First-principles data

| Formula | Space group | Theory | Estimated ΔE_Stokes(Ce³⁺) [eV] | Estimated PL linewidth of each Ce(III) doublet component at T = 300 K [meV] |
|---|---|---|---|---|
| monoclinic lutetium zirconium oxide Lu2Zr2O7 | C2/m | an estimate of Ce³⁺'s light (r²SCAN+U ΔSCF and a learned potential's force constants) | 0.25 | 211 |